{"formula": "NaTiF4", "sg": "Pbcn", "case": "at 300 K", "xc": "r2SCAN+U", "intragranular κ_lat along the a axis (grain size 100 nm) [W m-1 K-1]": 2.2, "lattice thermal conductivity along the b axis within a single 100 nm grain [W m-1 K-1]": 2.7, "c-axis lattice thermal conductivity of a single 100 nm grain [W m-1 K-1]": 1.4}
{"formula": "ordered Mg₀.₂Cd₀.₈Te", "sg": "I-4m2, No. 119", "case": "CB electrons", "xc": "r2SCAN + SOC", "thermopower at 900 K for a doping level of 1e+18 cm⁻³ [uV/K]": -372, "thermopower at 900 K for a doping level of 1e+19 cm⁻³ [uV/K]": -187, "thermopower at 900 K for a doping level of 1e+20 cm⁻³ [uV/K]": -61}
{"formula": "Hf₄ZnInC₂", "sg": "P-6m2, No. 187", "xc": "PBEsol", "average DOS within approximately ±0.4 eV of the Fermi level [states/eV per atom]": 0.490}
{"formula": "LaRh2PtB", "sg": "P4/mmm", "xc": "r2SCAN", "frequency of the lowest Γ-point optical mode (negative values denote imaginary frequencies) [1/cm]": 58.54}
{"formula": "RbAgGe₂", "sg": "P4/mmm, No. 123", "xc": "r2SCAN", "mean atomic volume [Å³ per atom]": 48.4}
{"formula": "Nb₂Ni₉Ag", "sg": "P4/mmm, No. 123", "xc": "r2SCAN", "average net Bader charge per Nb atom [e]": 1.27, "average net Bader charge per Ni atom [e]": -0.26, "average net Bader charge per Ag atom [e]": -0.17}
{"formula": "ordered Ba₀.₅Sr₀.₅Pt₄B", "sg": "P6/mmm, No. 191", "xc": "r2SCAN", "bulk modulus K [GPa]": 167}
{"formula": "In₈AsO₈", "sg": "Fm-3m, No. 225", "xc": "PBEsol", "bulk modulus K [GPa]": 93}
{"formula": "CaAlOsO₆", "sg": "P-31c, No. 163", "xc": "r2SCAN", "magnetic Curie temperature [K]": 75, "T_ord (mean field) [K]": 123, "paramagnetic Curie–Weiss temperature [K]": 123, "magnon bandwidth [meV]": 98, "spin-wave stiffness [meV Å²]": 151, "Aex [pJ/m]": 0.56}
{"formula": "CaNbF₇", "sg": "P2₁/m, No. 11", "case": "evaluated at temperature T = 300 K", "xc": "r2SCAN", "50% quantile of the κL-weighted phonon frequency distribution [1/cm]": 67, "90% quantile of the κL-weighted phonon frequency distribution [1/cm]": 540}
{"formula": "BIBO (BiB₃O₆)", "xc": "r2SCANh", "theoretical minimum direct band gap [eV]": 5.80, "theoretical band gap including spin-orbit coupling [eV]": 4.81, "theoretical density [g cm⁻³]": 4.96, "formation energy with respect to competing phases [meV atom⁻¹]": 13, "measured": "band gap 4.55 eV (single crystal), density 5.01 g/cm³"}
{"formula": "Cu₂MgSiSe₂S₂", "sg": "C2, No. 5", "xc": "r2SCAN", "clamped-ion dielectric permittivity ε(∞)": 6.59, "ionic dielectric constant": 2.18, "optical index n": 2.57, "birefringence Δn": 0.113, "below-bandgap Fresnel reflectance": 0.193, "electronic polarizability αe [Å³ per formula unit]": 25.1}
{"formula": "Pd₂MnGa", "sg": "Fm-3m, No. 225", "xc": "TPSS", "net magnetic moment μ [Bohr magnetons per atom]": 1.03}
{"formula": "MoCo2Pt", "sg": "I4/mmm", "case": "on the lattice of MoCo2Ni", "xc": "r2SCAN", "net magnetic moment μ [Bohr magnetons per atom]": 0.36}
{"formula": "hexagonal Si₃N₄(0001) covered by fcc Al(111)", "xc": "r2SCAN+rVV10", "remark": "this method failed a lab check: work of separation", "interface separation energy [J/m2]": 2.62}
{"formula": "Sr₂Pd₃PtSb₄", "sg": "P-4m2, No. 115", "xc": "r2SCAN", "ρλ product along the least favorable axis [×10⁻¹⁶ Ω m²]": 48.6}
{"formula": "ordered Hf₀.₅Zr₀.₅O₂", "sg": "Pc, No. 7", "case": "complex formed by substitutional Si on the Hf site and substitutional Sc on the Hf site, ordered alloy structure", "xc": "HSE06", "binding energy of the complex (Fermi level in the middle of the gap, isolated defects minus complex) [eV]": 0.10, "binding energy of the complex (neutral defects, isolated defects minus complex) [eV]": 0.62}
{"formula": "Sc3RuGa2Al3", "sg": "P-62m", "xc": "PBEsol", "bulk modulus K [GPa]": 106}
{"formula": "fcc Pd(110) on top of cubic ZnS(110)", "xc": "r2SCAN+rVV10 with HSE06 band edges", "remark": "this method failed a lab check: a barrier's change between two metals on one substrate", "Ec − EF at the interface [eV]": 1.59, "EF − Ev at the interface [eV]": 1.82, "measured": "Pd on ZnS: Schottky barrier for electrons 1.87 eV (300 K, n-type, highest reported value)"}
{"formula": "C2/m Nb6C5(11-1) on P212121 BaGeO3(001), fit 2", "xc": "r2SCAN+rVV10", "remark": "this method failed a lab check: work of separation", "interface separation energy [J/m2]": 1.05}
{"formula": "Sc₂AgSn₄", "sg": "I4/mmm, No. 139", "xc": "r2SCAN", "spectral width of the hyperbolic regime [eV]": 0.00, "mean interband ε″ (800–2500 nm)": 29}
{"formula": "CsTlZnF₄", "sg": "P2₁/m, No. 11", "xc": "r2SCAN", "energy above hull (E_hull) [meV atom⁻¹]": 65, "cohesion energy [eV per atom]": 3.58, "theoretical density [g cm⁻³]": 5.68, "ΔHf (incl. SOC) [eV per atom]": -2.444}
{"formula": "KCs₂BP₂", "sg": "I4/mmm, No. 139", "xc": "r2SCAN", "orientationally averaged effective hole mass (harmonic average) [m0]": 0.927}
{"formula": "tetragonal TlInSe₂(110) covered by hexagonal Ru(10-10)", "xc": "r2SCAN+rVV10", "minimum interfacial distance [Å]": 2.41}